Calculated properties

According to r²SCAN, the (001) surface plane of Rh2O3(II)-type alumina (outermost layer a half layer of O, subsurface O and Al) has a filled surface states above valence top of 1.26 eV, an empty surface states below conduction bottom of 1.11 eV and a tensile surface stress averaged over directions of 1.4 N/m.

According to r²SCAN, hexagonal MoRu₂ (P6₃/mmc) has an interband ε2 (3 eV) of 26 and an interband ε2 (5 eV) of 12.

At the the study of doping limits (r2SCAN+rVV10, against HSE06's band edges) level, chalcopyrite copper gallium telluride (I4̄2d) shows a p-type doping limit above the valence-band top of -0.41 eV and a n-type doping limit below the conduction-band bottom of 0.76 eV.

At the r²SCAN level, the (110) surface plane of tetragonal Sc₃Hf₂Si₄ (P4₁2₁2) (outermost layer a half layer of Sc, subsurface 2 Si) shows a work function of 3.34 eV.

At the r2SCAN+rVV10 level, a Zr₂InN (0001)/Te (101̄0) junction shows a shortest distance across of 2.80 Å and an interface dipole of 0.05 eV.

According to r2SCAN with HSE06 band edges, Cu2HgSiTeS3 (Cm) has a p type limit above valence band of -0.02 eV and a n type limit below conduction band of 0.57 eV.

At the r2SCAN+rVV10 and r2SCAN level, monoclinic Cs₂Hg₃I₈ (Cm) (remark: signs depend on the cell's orientation) shows a piezoelectric stress coefficient (e11) of -0.02 C/m², a piezoelectric stress coefficient (e12) of 0.01 C/m², a piezoelectric stress coefficient (e13) of 0.05 C/m², a piezoelectric stress coefficient (e15) of 0.00 C/m², a piezoelectric stress coefficient (e24) of -0.08 C/m² and a piezoelectric stress coefficient (e26) of 0.12 C/m².

At the r²SCAN level, ZrFe2B2 (I4/mmm) shows a reflectance (450 nm) of 52 %, a reflectance (550 nm) of 53 %, a reflectance (633 nm) of 56 % and a reflectance (650 nm) of 57 %.

According to revPBE, Ag8SnSe6 (Pmn21) (remark: it relaxed far from the starting structure) has a lattice constant a of 8.106 Å, a lattice constant b of 8.087 Å and a lattice constant c of 11.574 Å. Experiment gives it a = 7.917, b = 7.822, c = 11.045 Å (on the paper's own axes).

At the r²SCAN level, monoclinic Cu₃SnSe₂S₂ (C2) shows an elastic constant (C11) of 109 GPa, an elastic constant (C12) of 63.3 GPa, an elastic constant (C13) of 50.0 GPa, an elastic constant (C22) of 93.7 GPa, an elastic constant (C23) of 64.0 GPa and an elastic constant (C33) of 109 GPa.

At the r2SCAN+U level, trigonal Al₄V₂O₉ (P3̄c1) shows a hole mass (in the ab plane) of 4.6 m_e and a hole mass (along c) of 8.1 m_e.

At the r2SCAN+rVV10 level, Na4U3S8 (R-3m) shows an energy above hull of 75 meV/atom, a cohesive energy of 4.78 eV/atom, a density of 4.50 g/cm³ and a formation energy with spin-orbit coupling of -1.643 eV/atom.